Simulation summary

* half-Heusler titanium cobalt antimonide (F-43m, no. 216): DFT-PBEsol a-axis length 5.817 Å, volumetric mass density 7.711 g/cc, mean nearest-neighbour distance 2.519 Å [observed: a = 5.882 Å (half-Heusler, MgAgAs type, ceramic, 300 K, X-ray powder diffraction with Ge standard)]